Calculated properties

In3 Na7 Se8 [P-1] by r2SCAN+rVV10 => electron mass (at 13° from [01−1]) 0.21 m_e, electron mass (at 27° from [1−1−1]) 0.22 m_e, electron mass (at 21° from [111]) 0.25 m_e
Cl8 Cs1 Hg2 Pu1 [P-1] by r2SCAN+rVV10 => electron density of states mass 3.8 m_e, effective density of conduction states at 300 K 1.8e+20 per cm³, distance to the next conduction band of its spin 0.01 eV, distance to the conduction bottom of the other spin 0.09 eV, hole density of states mass 17 m_e, effective density of valence states at 300 K 1.8e+21 per cm³
Cu2 In1 [R3m] by DFT-PBEsol => energy of formation 0.23 eV/atom; vs experiment: Cu2 In1 (η, P63/mmc): formation enthalpy = -24 kJ/mol
Ga1 Mg1 O4 Sc1 [Imma], Mg monovacancy (VMg), under the most favorable growth conditions for the defect by r2SCAN with HSE06 band edges (remark: further charges may be stable) => formation energy with Fermi level in mid gap 2.33 eV
Hf2 Mn1 Pt4 V1 [Cmmm] by PET-OMat-S (machine-learned potential) => volume 16.1 Å³/atom
Ta2Se3 [P21/m], (10-1) surface by r2SCAN+rVV10 => surface energy 0.33 J/m2
RbMgCrF6 [Imma] by r2SCAN+U => energy above hull 0.0 meV/atom, density 3.44 g/cm³
Ta5Fe [P4/mmm] by WC => density of states within about 0.2 eV of the Fermi level 0.854 states/eV per atom, spin polarisation near the Fermi level 5.21 %, largest spin moment on one atom 0.921 μB
CuHg2AlTe4 [Pmn21], F on Te's site, site 2a at 0 0.14 0.65, in the growth that favours it most by r2SCAN+rVV10 with HSE06 band edges => formation energy with Fermi level at valence band top (charge +1) 1.39 eV, formation energy with Fermi level at valence band top (charge -1) 2.17 eV, formation energy with Fermi level at valence band top (charge -2) 3.41 eV, formation energy with Fermi level at valence band top (charge -3) 4.59 eV
ZnMoO4 [P2/c], -1.5% biaxial strain in the (100) plane by DFT-PBEsol => calculated band gap 2.17 eV; vs experiment: unstrained ZnMoO4 (P2/c): band gap = 3.17 eV (powder, diffuse reflectance)
MoAl [Cmcm] by PET-MAD-S 1.6 (machine-learned potential) (remark: without LO-TO splitting) => top optical phonon 412 cm-1
Ta2TiC3 [P-3m1], neutral Ti-on-Ta antisite (site 1 of 2), 48-atom cell, from the pure elements by r2SCAN+SOC => defect formation energy -1.11 eV
Mo1 Ru1 Si1 [Pnma] by SOGGA => density of states within about 0.4 eV of the Fermi level 0.829 states/eV per atom
Au1 Mg1 Mn1 Pd1 [F-43m] by DFT-r2SCAN => nearest neighbours (Mg–Au) 2.76 Å, nearest neighbours (Mg–Pd) 2.76 Å, nearest neighbours (Mn–Pd) 2.76 Å
SrGa2Br6 [R3] by r2SCAN+rVV10 => energy above hull 16 meV/atom, cohesive energy 3.23 eV/atom, density 3.89 g/cm³
SbTeCl [P63mc] by r2SCAN+rVV10 shifted to the HSE06 gap => refractive index at 589 nm (across c) 4.11, refractive index at 589 nm (along c) 3.43